Compound, Space group, experiment, Method, Result
rhombohedral Sc2SbS, R-3m, -, r2SCAN meta-GGA, field gradient Vzz (Sc) 0.00 ×10²¹ V/m²; field gradient Vzz (Sb) -1.86 ×10²¹ V/m²; field gradient's asymmetry (Sb) 0.00; quadrupole coupling size (Sb) 24.4 MHz; highest NQR line (Sb) 7.32 MHz; field gradient Vzz (S) -1.74 ×10²¹ V/m²
Ti3Pd2Si3, Cmcm, -, r2SCAN meta-GGA, field gradient Vzz (Pd) -2.41 ×10²¹ V/m²; field gradient's asymmetry (Pd) 0.01; quadrupole coupling size (Pd) 38.5 MHz; highest NQR line (Pd) 11.5 MHz
SrPd3P, Cm, -, r2SCAN meta-GGA, field gradient Vzz (P) -1.82 ×10²¹ V/m²; field gradient's asymmetry (P) 1
Ni5CuAl4, P4/mmm, -, r2SCAN meta-GGA, field gradient Vzz (Cu) 0.92 ×10²¹ V/m²; field gradient's asymmetry (Cu) 0.00; quadrupole coupling size (Cu) 4.89 MHz; highest NQR line (Cu) 2.45 MHz
MgNi9Ge2, P4/mmm, -, r2SCAN meta-GGA, field gradient Vzz (Mg) 0.19 ×10²¹ V/m²; field gradient's asymmetry (Mg) 0.00; quadrupole coupling size (Mg) 0.937 MHz; highest NQR line (Mg) 0.281 MHz; field gradient Vzz (Ge) -0.03 ×10²¹ V/m²
monoclinic Hf4NiPt3, Pm, -, r2SCAN meta-GGA, field gradient Vzz (Ni) 4.42 ×10²¹ V/m²; field gradient's asymmetry (Ni) 0.16; quadrupole coupling size (Ni) 17.3 MHz; highest NQR line (Ni) 8.69 MHz
tetragonal LaIr4Ge6, I-42m, -, r2SCAN meta-GGA, field gradient Vzz (La) 19.2 ×10²¹ V/m²; field gradient's asymmetry (La) 0.00; quadrupole coupling size (La) 95.8 MHz; highest NQR line (La) 20.5 MHz
orthorhombic VIr2Pd, Amm2, -, r2SCAN meta-GGA, field gradient Vzz (Pd) 1.99 ×10²¹ V/m²; quadrupole coupling size (Pd) 31.8 MHz; highest NQR line (Pd) 9.05 MHz
tetragonal SrCu2GaS4, I-42m, -, r2SCAN meta-GGA, field gradient Vzz (Sr) -0.06 ×10²¹ V/m²; field gradient's asymmetry (Sr) 0.00; quadrupole coupling size (Sr) 0.479 MHz; highest NQR line (Sr) 0.080 MHz; field gradient Vzz (Cu) 1.66 ×10²¹ V/m²; field gradient's asymmetry (Cu) 0.00
monoclinic Sn6AsSe3S2, C2/m, -, r2SCAN+rVV10, field gradient Vzz (As) -3.11 ×10²¹ V/m²; field gradient's asymmetry (As) 0.87; quadrupole coupling size (As) 23.4 MHz; highest NQR line (As) 13.1 MHz; field gradient Vzz (S) -0.74 ×10²¹ V/m²; field gradient's asymmetry (S) 0.48
β-Li2SO4, -, "field gradient asymmetry 0.91 (for S, by solid-state NMR), quadrupole coupling 0.877 MHz (for S, give or take 0.05, for ³³S, by solid-state NMR)", r2SCAN meta-GGA, field gradient Vzz (S) -0.59 ×10²¹ V/m²; field gradient's asymmetry (S) 0.55; quadrupole coupling size (S) 0.987 MHz; highest NQR line (S) 0.518 MHz
ludwigite (Mg2FeO2(BO3)), -, -, r2SCAN+U, field gradient Vzz (Fe) 6.12 ×10²¹ V/m²; field gradient's asymmetry (Fe) 0.67; field gradient Vzz (B) 2.74 ×10²¹ V/m²; field gradient's asymmetry (B) 0.11; quadrupole coupling size (B) 2.69 MHz; highest NQR line (B) 1.35 MHz
orthorhombic Nb2BN, Cmcm, -, r2SCAN meta-GGA, field gradient Vzz (B) -0.35 ×10²¹ V/m²; field gradient's asymmetry (B) 0.26; quadrupole coupling size (B) 0.340 MHz; highest NQR line (B) 0.172 MHz; field gradient Vzz (N) 0.11 ×10²¹ V/m²; field gradient's asymmetry (N) 0.52
Ca2Pd6Sn, P-3m1, -, r2SCAN meta-GGA, field gradient Vzz (Ca) 0.76 ×10²¹ V/m²; field gradient's asymmetry (Ca) 0.00; quadrupole coupling size (Ca) 0.754 MHz; highest NQR line (Ca) 0.162 MHz; field gradient Vzz (Pd) -7.52 ×10²¹ V/m²; field gradient's asymmetry (Pd) 0.30
MgWB4, Immm, -, r2SCAN meta-GGA, field gradient Vzz (Mg) 0.65 ×10²¹ V/m²; field gradient's asymmetry (Mg) 0.88; quadrupole coupling size (Mg) 3.15 MHz; highest NQR line (Mg) 0.849 MHz; field gradient Vzz (W) 6.35 ×10²¹ V/m²; field gradient's asymmetry (W) 0.87
CeTi2O6, C2/c, -, r2SCAN meta-GGA, field gradient Vzz (Ce) -12.9 ×10²¹ V/m²; field gradient's asymmetry (Ce) 0.18; field gradient Vzz (Ti) -2.75 ×10²¹ V/m²; field gradient's asymmetry (Ti) 0.78; quadrupole coupling size (Ti) 16.4 MHz; highest NQR line (Ti) 3.29 MHz
rhombohedral SnNb(PO4)3, R3c, -, r2SCAN meta-GGA, field gradient Vzz (Sn) 1.05 ×10²¹ V/m²; field gradient's asymmetry (Sn) 0.00; field gradient Vzz (Nb) 1.03 ×10²¹ V/m²; field gradient's asymmetry (Nb) 0.00; quadrupole coupling size (Nb) 7.96 MHz; highest NQR line (Nb) 1.33 MHz
orthorhombic La5RuSn2, Pbam, -, r2SCAN meta-GGA, field gradient Vzz (Ru) 16.3 ×10²¹ V/m²; field gradient's asymmetry (Ru) 0.38; quadrupole coupling size (Ru) 181 MHz; highest NQR line (Ru) 52.8 MHz; field gradient Vzz (Sn) 5.84 ×10²¹ V/m²; field gradient's asymmetry (Sn) 0.11
cubic Li4ScF7, F-43m, -, r2SCAN meta-GGA, field gradient Vzz (Li) 0.031 ×10²¹ V/m²; field gradient's asymmetry (Li) 0.00; quadrupole coupling size (Li) 0.030 MHz; highest NQR line (Li) 0.015 MHz; field gradient Vzz (Sc) 0.00 ×10²¹ V/m²
Rb2TlIrCl6, Pmmn, -, r2SCAN+rVV10, field gradient Vzz (Rb) 1.33 ×10²¹ V/m²; field gradient's asymmetry (Rb) 0.27; quadrupole coupling size (Rb) 4.31 MHz; highest NQR line (Rb) 2.18 MHz; field gradient Vzz (Tl) 1.65 ×10²¹ V/m²
orthorhombic BaBe2(BO3)2, Fddd, -, r2SCAN meta-GGA, field gradient Vzz (Ba) 7.21 ×10²¹ V/m²; field gradient's asymmetry (Ba) 0.65; quadrupole coupling size (Ba) 41.2 MHz; highest NQR line (Ba) 22.0 MHz; field gradient Vzz (Be) 0.25 ×10²¹ V/m²; field gradient's asymmetry (Be) 0.62
rhombohedral Rb2TlVI6, R-3, -, r2SCAN+U+rVV10, field gradient Vzz (V) 6.96 ×10²¹ V/m²; field gradient's asymmetry (V) 0.01; quadrupole coupling size (V) 8.75 MHz; highest NQR line (V) 1.88 MHz; field gradient Vzz (I) 33.0 ×10²¹ V/m²; field gradient's asymmetry (I) 0.18
tetragonal Rb3Cd2Cl7, I4/mmm, -, r2SCAN+rVV10, field gradient Vzz (Cd) -2.37 ×10²¹ V/m²; field gradient's asymmetry (Cd) 0.00
hexagonal Sc6RuBi2, P-62m, -, r2SCAN meta-GGA, field gradient Vzz (Ru) 8.69 ×10²¹ V/m²; field gradient's asymmetry (Ru) 0.09; quadrupole coupling size (Ru) 96.7 MHz; highest NQR line (Ru) 29.0 MHz; field gradient Vzz (Bi) -1.53 ×10²¹ V/m²; field gradient's asymmetry (Bi) 0.35
cubic ZrNi4Rh, F-43m, -, r2SCAN meta-GGA, field gradient Vzz (Zr) 0.00 ×10²¹ V/m²; field gradient Vzz (Ni) 0.89 ×10²¹ V/m²; field gradient's asymmetry (Ni) 0.00; quadrupole coupling size (Ni) 3.50 MHz; highest NQR line (Ni) 1.75 MHz; field gradient Vzz (Rh) 0.00 ×10²¹ V/m²
monoclinic AgMnF4, P21/c, -, r2SCAN+U, field gradient Vzz (Ag) 6.71 ×10²¹ V/m²; field gradient's asymmetry (Ag) 0.85; field gradient Vzz (Mn) -2.21 ×10²¹ V/m²; field gradient's asymmetry (Mn) 0.42; quadrupole coupling size (Mn) 17.7 MHz; highest NQR line (Mn) 5.14 MHz
tetragonal BiTh2N2, I4/mmm, -, r2SCAN meta-GGA, field gradient Vzz (Bi) -79.5 ×10²¹ V/m²; field gradient's asymmetry (Bi) 0.00; quadrupole coupling size (Bi) 811 MHz; highest NQR line (Bi) 135 MHz; field gradient Vzz (Th) 23.5 ×10²¹ V/m²; field gradient's asymmetry (Th) 0.00
C13H17NO2S, P-1, -, r2SCAN+rVV10, field gradient Vzz (N) -7.28 ×10²¹ V/m²; field gradient's asymmetry (N) 0.50; quadrupole coupling size (N) 3.60 MHz; highest NQR line (N) 3.15 MHz; field gradient Vzz (S) -19.4 ×10²¹ V/m²; field gradient's asymmetry (S) 1
orthorhombic RbGdHgS3, Cmcm, -, r2SCAN+rVV10, field gradient Vzz (Rb) 2.06 ×10²¹ V/m²; quadrupole coupling size (Rb) 6.65 MHz; highest NQR line (Rb) 3.33 MHz; field gradient Vzz (Gd) 7.55 ×10²¹ V/m²; field gradient's asymmetry (Gd) 0.44
rhombohedral Li3YS3, R-3, -, r2SCAN meta-GGA, field gradient Vzz (S) 1.49 ×10²¹ V/m²; field gradient's asymmetry (S) 0.47; quadrupole coupling size (S) 2.51 MHz; highest NQR line (S) 1.30 MHz
monoclinic RhSnS3, P21/m, -, r2SCAN+rVV10, field gradient Vzz (Rh) 3.06 ×10²¹ V/m²; field gradient's asymmetry (Rh) 0.40; field gradient Vzz (Sn) -4.38 ×10²¹ V/m²; field gradient's asymmetry (Sn) 0.18
orthorhombic Mg2CdS3, Fdd2, -, r2SCAN meta-GGA, field gradient Vzz (Cd) 0.49 ×10²¹ V/m²; field gradient's asymmetry (Cd) 0.39